DFT results

r2SCAN run on NaSr3NbO6 [R-3c] finished: incompressibility = 101 GPa
r2SCAN run on paralstonite barium calcium carbonate finished: incompressibility = 66 GPa; vs expt.: bulk modulus 60 GPa (alstonite, earlier experiment)
r2SCAN+rVV10 run on orthorhombic Ca3TeSe2 [Immm] finished: incompressibility = 49 GPa
HSE06 run on trigonal MoWAl10 [P321], superlattice, 2/2 stacking finished: incompressibility = 134 GPa
PBEsol run on trigonal SrAl2Ge2O8 [P-3] finished: incompressibility = 89 GPa
r2SCAN run on tetragonal Y3NiRu2 [P4/mmm] finished: incompressibility = 108 GPa
r2SCAN+U run on monoclinic SrNi2F8 [C2] finished: incompressibility = 48 GPa
PBEsol run on rhombohedral Ti4Pt3NiGe4 [R3m] finished: incompressibility = 164 GPa
r2SCAN run on cubic MgIrPdAl [F-43m] finished: incompressibility = 171 GPa
r2SCAN run on cubic Zr4MoPt [F-43m] finished: incompressibility = 132 GPa
r2SCAN run on hexagonal EuHg3 [P6_3/mmc] finished: incompressibility = 42 GPa
r2SCAN run on tetragonal ZrTiSnO6 [P4_2nm] finished: incompressibility = 216 GPa